First-principles data

| crystal | symmetry | case | method | remark | result | measured |
|---|---|---|---|---|---|---|
| W₄O₁₁Cl₂ | P6mm | - | r²SCAN | - | D_calc 5.25 g/cm3; decomposition energy ΔEd (compound minus competing phases) 50 meV per atom; E_coh 5.97 eV per atom | - |
| BeV₂O₄ | P2₁/c | - | r²SCAN+U | - | G 108 GPa; Young's modulus 277 GPa | - |
| CaZn₂N₂ | P3̄m1 | - | a calculation of effective masses (r²SCAN on HSE06's structure, without spin-orbit coupling) | - | hole effective mass in the lightest direction 0.58 m0; effective hole mass mh* along the direction of largest mass 1.54 m0; energy separation to the next band at the valence band maximum 0.00 eV; minimum interband spacing to the next-higher band over near-edge electron states 2.46 eV; smallest separation ΔE_min to the next band for near-edge hole states 0.00 eV | - |
| WNbC | R3m | - | SevenNet-l3i5 (machine-learned potential) | - | lowest zone-center optical phonon frequency (negative if imaginary) 127.5 1/cm | - |
| LiNiF4 | P1 | - | r²SCAN+U | - | average volume per atom 9.8 Å3/atom | - |
| CuTeS | P2₁3 | - | r²SCAN | - | magnetization M 0.00 μ_B/atom | - |
| Ba₂SmTaO₆ (barium samarium tantalate) | Pn3̄ | - | r²SCAN | - | heat of formation -3.41 eV per atom | - |
| BeFeF₄ | Cmcm | - | r²SCAN+U | - | D_calc 3.39 g/cm3; decomposition energy ΔEd (compound minus competing phases) 22 meV per atom | - |
| Mg3Zn2O5 | I4/mmm | - | r²SCAN | - | electron Fröhlich coupling constant α 1.48; binding energy of the large electron polaron 116.5 meV; electronic dielectric constant used for the polaron calculation 3.68; static dielectric constant ε0 in the Fröhlich polaron model 14.1 | - |
| NaCaTa₂O₆ | Cmmm | - | r²SCAN+rVV10 | - | D_calc 7.21 g/cm3; decomposition energy ΔEd (compound minus competing phases) 35 meV per atom; E_coh 6.77 eV per atom; D(EF) 0.18 per eV per atom | - |
| ScInAlN₃ | P3m1 | [0001] axis strained uniaxially by +3% | GGA-PBEsol | - | cell parameter a 3.104 Å; unit-cell parameter c 7.829 Å; D_calc 5.816 g/cm3; mean nearest-neighbour (NN) spacing 2.182 Å; shortest In nearest-neighbour distance 2.289 Å; distance from indium to the furthest atom in its first coordination sphere 2.325 Å | - |
| Sn₂OS | P4/nmm | - | HSE | - | calculated band-gap energy 1.62 eV | - |
| diamond-cubic germanium | Fd3̄m | at a pressure of 1.5 GPa | GGA-PBE | - | DOS near EF (about ±0.2 eV) 0.018 states/eV per atom | - |
| double perovskite K₂LiInF₆ | - | - | HSE | - | calculated band-gap energy 7.81 eV | - |
| KGeH₃ (germylpotassium) | R3m | - | r²SCAN+rVV10 | - | magnetization M 0.00 μ_B/atom | - |
| NaSr₃Bi₄I₂ | I4/mmm | - | r²SCAN, from the optical spectrum | - | plasma frequency ωp of the free electrons 5.57 eV | - |
| Ga₂SeS | - | 2D slab | GGA-PBEsol | doubtful | electron affinity (EA) 3.62 eV | - |
| GeSSe | P3m1 | 2D slab, number of layers: 3 | PET-OMat-S+D3(BJ) (machine-learned potential) | - | cleavage energy 0.36 J/m2 | - |
| UO₃ (uranyl oxide) | P2/m | - | r²SCAN | - | average volume per atom 18.9 Å3/atom | UO3 (Pm-3m): volume 17.82 Å³/atom (diffraction) |
| Na2SiO2Te | P21 | - | r²SCAN | - | D_calc 3.16 g/cm3; decomposition energy ΔEd (compound minus competing phases) 158 meV per atom; E_coh 4.38 eV per atom | - |
| Na₅AgGe₂S₇ | C2/c | - | r²SCAN | - | magnetization M 0.00 μ_B/atom | - |
| RbVI3 | P63/mmc | transition: Néel | r²SCAN+rVV10 fit to orders | - | Weiss temperature θ from a fit to spin-configuration energies -389 K | - |
| Sr₂CaWO₆ | R3m | - | r²SCAN | - | D_calc 5.81 g/cm3; E_coh 6.06 eV per atom | - |
| stishovite (SiO2) | P42/mnm | - | HSE | - | calculated Eg^dir 7.77 eV; D_calc 4.29 g/cm3 | optical gap 8.75 eV (single crystal, 290 K, optical absorption threshold), density 4.29 g/cm³ (stishovite (rutile structure), 298 K) |